Simulation summary

K5Sb3 (space group Cmcm)
functional: r2SCAN+rVV10
average volume per atom: 39.5 Å³ per atom

hexagonal LiO (space group P63/mmc), at 4.5 GPa
functional: r2SCAN+rVV10
average volume per atom: 7.5 Å³ per atom
observed: LiO (P63/mmc) at ambient pressure: volume 8.47 Å³/atom (diffraction)

β-Sn (space group I41/amd)
functional: LDA+SOC
mean density of states in a window of roughly ±0.2 eV centred on E$_F$: 0.451 states/eV per atom
mean magnitude of the group velocity on the Fermi surface: 12.87 10⁵ m/s

rock salt rubidium iodide (space group #225)
functional: HSE06@PBE
computed band gap E$_g$: 4.84 eV
observed: band gap 6.1 eV (rocksalt)

cesium iridium rhenium oxide Cs$_2$IrReO$_8$ (space group #121), spin-paired calculation
functional: DFT-r2SCAN
crystal density: 4.83 g/cm3
atomization energy per atom: 4.64 eV/atom

gadolinium platinum silicide GdPt$_2$Si (space group #62)
functional: DFT-PBE
computed band gap E$_g$: 0.00 eV

MgCo3O6 (space group C2/m)
functional: r2SCAN+U
maximum magnetic moment on an individual atom: 1.04 μB
magnetisation μ$_{0M}$: 0.00 T
energy of the lowest non-ferromagnetic order relative to the ferromagnetic state: -6 meV per magnetic atom

sodium palladium fluoride Na$_2$PdF$_4$ (space group #14)
functional: DFT-r2SCAN
crystal density: 3.97 g/cm3
energy relative to competing phases: -31 meV/atom
atomization energy per atom: 3.73 eV/atom

UO$_3$ (uranium(VI) oxide) (space group #221)
functional: DFT-HSE06
computed band gap E$_g$: 3.24 eV
observed: band gap 2.17 eV (experimental value quoted from Idriss)

Rb3In10 (space group I4/mmm)
functional: r2SCAN+rVV10
ΔH$_f$: -0.12 eV/atom

NiGa intermetallic (space group #198)
functional: r2SCAN+rVV10
average volume per atom: 12.1 Å³ per atom
observed: NiGa (Pm-3m): volume 12.02 Å³/atom (diffraction)

Ba2N (space group R-3m), +2% biaxial strain in the (0001) plane
functional: SevenNet-l3i5 (machine-learned potential)
lowest zone-centre optic mode frequency (negative when imaginary): 51.03 1/cm

ε-hafnium dihydride (space group #139)
functional: DFT (LDA)
Debye temperature from elastic constants: 294.0 K

nickel mercury bismuth sulfide Ni$_3$HgBiS$_2$ (space group #166)
functional: DFT-PBEsol
crystal density: 9.36 g/cm3
total DOS at the Fermi energy: 0.47 per eV per atom

NbFeSb (space group F-43m), at 12 GPa
functional: DFT-PBEsol
average volume per atom: 16.1 Å³ per atom

LiInO2 (space group I41/amd), +1% biaxial strain in the (001) plane
functional: WC
computed band gap E$_g$: 1.94 eV
observed: unstrained LiInO2 (tetragonal, I41/amd): band gap 4.0 eV (powder, UV-vis diffuse reflectance)

KMgHF$_2$ (space group #123)
functional: the Bethe-Salpeter equation (on r2SCAN's bands)
lowest singlet exciton binding energy from the Bethe–Salpeter equation: 1.512 eV
splitting between the lowest singlet and the lowest bright exciton: 0.000 meV
total oscillator strength per unit volume of the lowest-energy bright exciton: 7.04 per nm³
oscillator strength of the first bright exciton along its strongest polarization direction: 21.1 per nm³
singlet–triplet exchange splitting of the lowest exciton: 1058.4 meV

ordered Hf$_{0.25}$Ti$_{0.75}$N (space group #123), -1.5% isotropic strain within the (100) plane
functional: GFN1-xTB (tight binding)
E$_{strain}$: 4.976 meV/atom
mean in-plane stress σ$_∥$ (positive = tensile): -6.396 GPa

sodium barium tin sulfide Na$_2$BaSnS$_4$ (space group #121)
functional: r2SCAN, averaged at 300 K
mean hole effective mass m$_h$*: 1.35 m0

thorium tantalum nitride ThTaN$_3$ (space group #62)
functional: r2SCAN+rVV10
average volume per atom: 13.0 Å³ per atom

sodium lithium vanadium sulfide Na$_2$LiVS$_4$ (space group #121)
functional: DFT-r2SCAN
ε$_∞$: 5.72
min. optical phonon freq.: 71 1/cm
highest phonon frequency at Γ with the non-analytical term correction: 504 1/cm
vibrational frequency of sodium moving in phase with its own copies: 131 1/cm

Sr$_2$(BN$_2$)(N$_3$) (space group #166)
functional: DFT-r2SCAN
maximum phonon frequency ω$_{max}$ at the Gamma point (no NAC): 2181 1/cm
Raman shift of the strongest line from 120 to 400 cm⁻¹: 154 1/cm
scattering efficiency S of the strongest band at Raman shifts from 120 to 400 cm⁻¹: 373.0 10⁻⁹ per cm and steradian
total Raman dS/dΩ (non-LO modes, 120–400 cm⁻¹): 545.5 10⁻⁹ per cm and steradian
integrated intensity of the strongest Raman peak between 120 and 400 cm⁻¹ relative to the whole spectrum: 26 %

MgS (space group Pm-3n)
functional: r2SCANh
computed direct gap E$_g$^dir: 4.14 eV
crystal density: 1.68 g/cm3
energy relative to competing phases: 126 meV/atom
observed: MgS (NaCl type, Fm-3m): density 2.66 g/cm³

LiPd2H (space group I4/mmm)
functional: DFT-r2SCAN
crystal density: 8.38 g/cm3
energy relative to competing phases: 9 meV/atom
atomization energy per atom: 3.36 eV/atom
total DOS at the Fermi energy: 0.30 per eV per atom